r2SCAN+U predicts that rhombohedral ScTiV₂O₆ (#146) has a highest spin moment in any atom-centred sphere of 1.98 μB.

r2SCAN+U gives triclinic CoMn(PO₄)₂ (#1) a VB effective density of states at 300 K of 1.1e+20 cm^-3, a separation of the two highest valence bands in the VBM spin channel of 0.72 eV and an absolute energy difference between the majority- and minority-spin VBMs of 0.80 eV.

r2SCAN gives trigonal LaMgAg₂Al₂ (#164) a cell volume per atom of 22 Å³/atom.

rev-vdW-DF2 predicts that tetragonal AlB₄N₅ (#82) (under biaxial strain of +4.5% in the (001) plane) has a calculated VBM–CBM gap of 3.3 eV.

r2SCAN predicts that orthorhombic Pd₆Au₅Te (#71) has a ratio of absorption cross-section to particle volume for a small sphere suspended in water at wavelengths of 400 to 700 nm of 20 μm²/μm³ and a ratio of absorption cross-section to particle volume for a small sphere suspended in water at wavelengths of 700 to 1350 nm of 4.6 μm²/μm³.

r2SCAN predicts that TaBe2 (Fd-3m) has a DOS at the Fermi level of 0.41 per eV per atom.

r2SCAN+SOC predicts that monoclinic Y₂BiSbS₆ (#6) has a CBM effective mass of 0.90 m₀.

r2SCAN+SOC gives rock-salt uranium monoarsenide (remark: doubtful: it includes the strain energy of another functional's geometry) a relative total energy (Pm-3m phase taken as zero) of -155.8 meV atom⁻¹.

r2SCAN+rVV10 gives orthorhombic InSnSiN₃ (#29) a cell volume per atom of 15 Å³/atom.

r2SCAN+U+rVV10 gives rhombohedral LiVF₆ (#146) a total magnetic moment per atom of 0.0 μB/atom.

r2SCAN with spin–orbit coupling gives free holes in stannite-type CuZn₂GaSe₄ (remark: The undoped crystal's own electrons and holes change the coefficient by 10 μV/K or more up to 10¹⁸ per cm³ at 900 K, and the second set's often at heavier doping and lower temperature too. Those values hang on the gap, and on giving electrons and holes the same relaxation time. r2SCAN usually makes a gap too narrow. HSE06 gives these bands a gap of 1.73 eV) a peak thermoelectric power factor per relaxation time at 300 K for a thermopower magnitude of 100 μV/K or more of 11 ×10¹⁰ W/(m K² s).

r2SCAN with HSE06 band edges gives Fe on Zn's site in La2ZnPtO6 (P21/c) (in the growth that favours it most) (remark: further charges may be stable) a formation energy in the 0 charge state with the Fermi level at the valence band maximum of 0.98 eV, a formation energy in the -1 charge state with the Fermi level at the valence band maximum of 3.86 eV and a formation energy in the -2 charge state with the Fermi level at the valence band maximum of 6.73 eV.

rVV10 gives monoclinic C₂CuN₂Se₂ (#12) (external pressure of 2 GPa) a cell volume per atom of 17 Å³/atom.

r2SCAN gives monoclinic Si₂PN₃ (#4) a D_calc of 3.302 g/cm^3, a mean distance to the closest neighbouring atom of 1.648 angstrom, an a-axis lattice constant of 4.358 angstrom, a b of 5.735 angstrom, a cell parameter along the c axis of 5.198 angstrom and a conventional unit cell angle β of 90.29 °.

r2SCAN gives cubic Y₂AgGa (#225) a shortest Y–Ag distance of 3.12 angstrom and a shortest Y–Ga distance of 3.12 angstrom.

Boltzmann equation in r2SCAN+rVV10, with Hg's mass set to 112.4 gives tetragonal MgHg₂ZnSe₄ (#82) (temperature: 300, mass of: Hg, mass: 112.4) a directionally averaged κ_L at 300 K from the r2SCAN phonon BTE with one element's mass altered of 0.91 W/mK, a largest principal value of the r2SCAN BTE lattice thermal conductivity tensor at 300 K with the mass of one element artificially altered of 1.01 W/mK, a minimum over directions of the lattice thermal conductivity κ_l at 300 K from r2SCAN Boltzmann transport with mass substitution on one element of 0.86 W/mK, a κ_L,max/κ_L,min at 300 K (r²SCAN, BTE, mass of one element modified) of 1.18, an isotopically pure average lattice thermal conductivity at 300 K (r2SCAN, BTE, one element's mass changed) of 0.92 W/mK and an average frequency-normalised phonon broadening at 300 K from Boltzmann transport in r2SCAN with a modified mass for one element of 5.70 %.

r2SCAN predicts that 2H-metallic silver (sheared by +6.75% between the [0001] and [11-20] axes) has a lowest zone-center optical phonon frequency (negative if imaginary) of 57.88 cm^-1.

r2SCAN with spin–orbit coupling gives orthorhombic YFe₂Ga (#51) a magnetic polarization J (spin only) of 0.73 T.

r2SCAN predicts that Cu2CdGeTe4 (I-42m) (temperature: 300) has a largest eigenvalue of κ_lat (r2SCAN, phonon BTE, T = 300 K) of 5.67 W/mK, a κ_L (avg., isotopically pure, 300 K, r2SCAN-BTE) of 5.39 W/mK, a proportion of heat-carrying phonon scattering due to four-phonon interactions in an r2SCAN BTE calculation at 300 K of 16.8 %, a phonon mean-free-path at a normalised accumulated thermal conductivity of 0.5 at 300 K (Peierls–Boltzmann equation, r²SCAN) of 112.1 nm, an a-axis lattice thermal conductivity at 300 K (r2SCAN, phonon BTE) of 5.67 W/mK and a phonon thermal conductivity along b at 300 K from r²SCAN Boltzmann transport calculations of 5.67 W/mK.

r2SCAN gives monoclinic Ag₂Au₅Zn₃ (#15) a shortest Au–Zn distance of 2.54 angstrom and an Ag–Ag nearest-neighbor distance of 2.86 angstrom.

r2SCAN+rVV10 predicts that cubic TiN(100) covered by hexagonal Pt₂B(0001) has a work of separation W_sep of 2.15 J m-2, a minimum distance across the interface d_min of 2.73 angstrom and a work function of Pt₂B minus that of TiN of 2.57 eV.

r2SCAN gives monoclinic CsNd(SeO₃)₂ (#15) a n(O 2p) per atom summed over filled states of 4.9 and a normalized first moment of the occupied O 2p projected density of states about the VBM of -2.35 eV.

r2SCAN+rVV10 gives beta-MgCl2 (P-3m1) a cell volume per atom of 22 Å³/atom. As measured, it has a volume of 22.68 Å³/atom (diffraction).

r2SCAN predicts that cubic Ti₆Ga₂O (#225) has an average frequency weighted by the Ti partial VDOS of 228 cm^-1, an average frequency weighted by the Ga partial VDOS of 167 cm^-1 and an average frequency weighted by the O partial VDOS of 446 cm^-1.

r2SCAN+rVV10 predicts that tetragonal Ag₂BeSiTe₄ (#82) (evaluated at temperature T = 300 K) has a frequency ω at which the normalized cumulative κ_L reaches 50% of 25 cm^-1 and a frequency ω at which the normalized cumulative κ_L reaches 90% of 78 cm^-1.

r2SCAN gives ScNi3Ge2 (P63/mmc) an unscreened intraband plasma energy of 4.73 eV, a minimum unscreened ħω_p over polarizations of 2.75 eV, a position of the lowest plasmon resonance of 17.45 eV, a localised surface plasmon Q factor (−ε_1/ε_2) for 633 nm light of 0.27, a solar absorptance α_s (opaque) of 39 % and a VLT (10 nm film) of 34 %.

r2SCAN predicts that cubic TiMnIrZn(1 1 0) surface (#216) (film 4.2 angstroms in thickness) (remark: doubtful) has a mean distance to the closest neighbouring atom of 2.508 angstrom, a film thickness (nucleus to nucleus) of 2.432 angstrom and a minimum interatomic distance of 2.469 angstrom.

r2SCAN predicts that rhombohedral In₃Al₂AsSb₄ (#160) has a lowest zone-center optical phonon frequency (negative if imaginary) of 29.48 cm^-1.

r2SCAN+D3(BJ)-ATM predicts that rhombohedral Li₂NbSbO₆ (#148) has a cell volume per atom of 10 Å³/atom.

r2SCAN+rVV10 gives orthorhombic Ba₂U(SH)S₄ (#36) an E_above_hull of 10 meV atom⁻¹, an E_coh of 4.90 eV per atom, a D_calc of 4.90 g/cm^3 and a formation enthalpy with spin-orbit coupling of -1.781 eV per atom.

a learned potential predicts that a-La₀.₅₉Si₀.₄₁O₁.₁₅₇N₀.₃₆₅ has a mass density ρ_m of 5.107 g/cm^3, a number density n of 66.233 atoms/nm³ and a mean coordination number (CN) of cations of 5.805.

HSE06 gives monoclinic BaUTiO₆(1 0 0) surface (#14) (terminated by Ba over O, from the bulk band edges) a CBM depth below vacuum of 0.8 eV.